Calculated properties

At the DFT (r2SCAN) level, pyrochlore Hg2Sb2O7 shows a highest phonon frequency of 828 cm-1, a mean phonon frequency of 337 cm-1, a Debye temperature of the mean phonon frequency of 646 K, a widest phonon gap of 87 cm-1, a zero point energy of 62.6 meV/atom and an isochoric specific heat at 298 K of 0.283 J/(g K).

At the r²SCAN+U level, Nb2CrSr3O9 (space group #164) (remark: has imaginary modes; may be too low, without LO-TO splitting) shows a highest phonon frequency of 811 cm-1.

According to DFT (r2SCAN), In2Ba3O6 (space group #139) has a highest phonon frequency of 640 cm-1, a highest longitudinal phonon frequency at gamma of 618 cm-1, a mean phonon frequency of 235 cm-1, a Debye temperature of the mean phonon frequency of 451 K, a widest phonon gap of 0 cm-1 and a zero point energy of 43.7 meV/atom.

According to DFT (r2SCAN), Pb2UTeO8 (space group P21/c) has a highest phonon frequency of 832 cm-1, a highest longitudinal phonon frequency at gamma of 825 cm-1, a mean phonon frequency of 312 cm-1, a Debye temperature of the mean phonon frequency of 598 K, a widest phonon gap of 37 cm-1 and a zero point energy of 58.0 meV/atom.

According to DFT (r2SCAN), AlBaF5 (space group #19) has a highest phonon frequency of 734 cm-1, a highest longitudinal phonon frequency at gamma of 734 cm-1, a mean phonon frequency of 303 cm-1, a Debye temperature of the mean phonon frequency of 582 K, a widest phonon gap of 43 cm-1 and a zero point energy of 56.4 meV/atom.

At the DFT (r2SCAN) level, ZnWN2 (space group P63mc) (remark: may be too low, without LO-TO splitting) shows a highest phonon frequency of 873 cm-1.

At the r²SCAN+rVV10 level, C8H4CuN2O4 (space group #62) shows a highest phonon frequency of 3273 cm-1, a mean phonon frequency of 912 cm-1, a Debye temperature of the mean phonon frequency of 1749 K, a widest phonon gap of 1381 cm-1, a zero point energy of 169.6 meV/atom and an isochoric specific heat at 298 K of 0.839 J/(g K).

At the DFT (r2SCAN) level, Cr2AgYO8 (space group #82) shows a highest phonon frequency of 963 cm-1, a highest longitudinal phonon frequency at gamma of 949 cm-1, a mean phonon frequency of 382 cm-1, a Debye temperature of the mean phonon frequency of 734 K, a widest phonon gap of 370 cm-1 and a zero point energy of 71.1 meV/atom.

At the r²SCAN+U level, Mn2Zn4K2Si4O15 (space group #44) shows a highest phonon frequency of 1095 cm-1, a highest longitudinal phonon frequency at gamma of 1091 cm-1, a mean phonon frequency of 406 cm-1, a Debye temperature of the mean phonon frequency of 779 K, a widest phonon gap of 145 cm-1 and a zero point energy of 75.5 meV/atom.

According to DFT (r2SCAN), Sr2InSbO6 (space group P21/c) has a highest phonon frequency of 741 cm-1, a mean phonon frequency of 311 cm-1, a Debye temperature of the mean phonon frequency of 597 K, a widest phonon gap of 54 cm-1, a zero point energy of 57.9 meV/atom and an isochoric specific heat at 298 K of 0.397 J/(g K).

According to DFT (r2SCAN), Zn2V3N (space group #213) (remark: may be too low, without LO-TO splitting) has a highest phonon frequency of 623 cm-1.

According to r²SCAN+U, BaYMn2O5 (space group P4/mmm) (remark: has imaginary modes; may be too low, without LO-TO splitting) has a highest phonon frequency of 555 cm-1.

At the DFT (r2SCAN) level, YGe2 (space group #65) shows a highest phonon frequency of 241 cm-1, a mean phonon frequency of 136 cm-1, a Debye temperature of the mean phonon frequency of 260 K, a widest phonon gap of 0 cm-1, a zero point energy of 25.3 meV/atom and an isochoric specific heat at 298 K of 0.307 J/(g K).

According to DFT (r2SCAN), MnHgS2 (space group #166) (remark: has imaginary modes; may be too low, without LO-TO splitting) has a highest phonon frequency of 378 cm-1.

According to r²SCAN+rVV10, tetragonal BiOCl (space group #129) has a highest phonon frequency of 542 cm-1, a highest longitudinal phonon frequency at gamma of 541 cm-1, a mean phonon frequency of 215 cm-1, a Debye temperature of the mean phonon frequency of 412 K, a widest phonon gap of 58 cm-1 and a zero point energy of 40.0 meV/atom. In experiments on it, the Debye temperature is 205 K (matlockite (PbFCl type), single crystal).

According to DFT (r2SCAN), PdTa (space group #129) has a highest phonon frequency of 211 cm-1, a mean phonon frequency of 138 cm-1, a Debye temperature of the mean phonon frequency of 265 K, a widest phonon gap of 0 cm-1, a zero point energy of 25.6 meV/atom and an isochoric specific heat at 298 K of 0.167 J/(g K).

At the r²SCAN+rVV10 level, AlInSb2 (space group #160) shows a highest phonon frequency of 323 cm-1, a highest longitudinal phonon frequency at gamma of 323 cm-1, a mean phonon frequency of 157 cm-1, a Debye temperature of the mean phonon frequency of 301 K, a widest phonon gap of 80 cm-1 and a zero point energy of 29.2 meV/atom.

At the r²SCAN+rVV10 level, Cs2Li2ThTe4 (space group C2/m) shows a highest phonon frequency of 345 cm-1, a mean phonon frequency of 127 cm-1, a Debye temperature of the mean phonon frequency of 243 K, a widest phonon gap of 114 cm-1, a zero point energy of 23.6 meV/atom and an isochoric specific heat at 298 K of 0.210 J/(g K).

According to DFT (r2SCAN), CrBaTeO6 (space group #5) has a highest phonon frequency of 731 cm-1, a highest longitudinal phonon frequency at gamma of 729 cm-1, a mean phonon frequency of 375 cm-1, a Debye temperature of the mean phonon frequency of 719 K and a zero point energy of 69.7 meV/atom.

At the r²SCAN+U+rVV10 level, MnBr2 (space group P-3m1) shows a highest phonon frequency of 238 cm-1, a highest longitudinal phonon frequency at gamma of 233 cm-1, a mean phonon frequency of 122 cm-1, a Debye temperature of the mean phonon frequency of 233 K, a widest phonon gap of 9 cm-1 and a zero point energy of 22.6 meV/atom.

According to DFT (r2SCAN), Rh4YB4 (space group #137) has a highest phonon frequency of 752 cm-1, a mean phonon frequency of 292 cm-1, a Debye temperature of the mean phonon frequency of 561 K, a widest phonon gap of 144 cm-1, a zero point energy of 54.4 meV/atom and an isochoric specific heat at 298 K of 0.340 J/(g K). In the lab, it shows a Debye temperature of 505 K (calorimetric, low-temperature specific heat).

At the DFT (r2SCAN) level, BiGd3O3 (space group #12) (remark: may be too low, without LO-TO splitting) shows a highest phonon frequency of 548 cm-1.

According to r²SCAN+rVV10, Ga2TeSe2 (space group #109) has a highest phonon frequency of 295 cm-1, a highest longitudinal phonon frequency at gamma of 295 cm-1, a mean phonon frequency of 151 cm-1, a Debye temperature of the mean phonon frequency of 289 K, a widest phonon gap of 9 cm-1 and a zero point energy of 28.0 meV/atom.

According to r²SCAN+rVV10, CaBi2Te4 (space group R-3m) has a highest phonon frequency of 221 cm-1, a highest longitudinal phonon frequency at gamma of 221 cm-1, a mean phonon frequency of 95 cm-1, a Debye temperature of the mean phonon frequency of 183 K, a widest phonon gap of 11 cm-1 and a zero point energy of 17.7 meV/atom.

According to DFT (r2SCAN), podlesnoite (BaCa2C2O6F2) has a highest phonon frequency of 1582 cm-1, a mean phonon frequency of 466 cm-1, a Debye temperature of the mean phonon frequency of 894 K, a widest phonon gap of 315 cm-1, a zero point energy of 86.6 meV/atom and an isochoric specific heat at 298 K of 0.605 J/(g K).

According to DFT (r2SCAN), GaHg2AgS4 (space group #121) has a highest phonon frequency of 350 cm-1, a highest longitudinal phonon frequency at gamma of 347 cm-1, a mean phonon frequency of 169 cm-1, a Debye temperature of the mean phonon frequency of 323 K, a widest phonon gap of 53 cm-1 and a zero point energy of 31.3 meV/atom.

At the DFT (r2SCAN) level, AuLaOS (space group #67) shows a highest phonon frequency of 522 cm-1, a highest longitudinal phonon frequency at gamma of 522 cm-1, a mean phonon frequency of 200 cm-1, a Debye temperature of the mean phonon frequency of 384 K, a widest phonon gap of 35 cm-1 and a zero point energy of 37.3 meV/atom.

According to r²SCAN+rVV10, AgI (space group #186) has a highest phonon frequency of 135 cm-1, a mean phonon frequency of 76 cm-1, a Debye temperature of the mean phonon frequency of 145 K, a widest phonon gap of 0 cm-1, a zero point energy of 14.1 meV/atom and an isochoric specific heat at 298 K of 0.210 J/(g K). Experimentally, AgI (phase not stated) has a Debye temperature of 134 K.

At the r²SCAN+rVV10 level, Pt2CuF12 (space group #2) (remark: may be too low, without LO-TO splitting) shows a highest phonon frequency of 679 cm-1.

According to DFT (r2SCAN), NaCl-type NaH has a highest phonon frequency of 933 cm-1, a highest longitudinal phonon frequency at gamma of 933 cm-1, a mean phonon frequency of 447 cm-1, a Debye temperature of the mean phonon frequency of 857 K, a widest phonon gap of 295 cm-1 and a zero point energy of 83.1 meV/atom.

At the r²SCAN+U+rVV10 level, C10H18MnN4O10 (space group #12) shows a highest phonon frequency of 3489 cm-1 and a highest longitudinal phonon frequency at gamma of 3487 cm-1.

According to r²SCAN+rVV10, RbBaPS4 (space group Pnma) has a highest phonon frequency of 589 cm-1, a highest longitudinal phonon frequency at gamma of 589 cm-1, a mean phonon frequency of 209 cm-1, a Debye temperature of the mean phonon frequency of 402 K, a widest phonon gap of 127 cm-1 and a zero point energy of 38.9 meV/atom.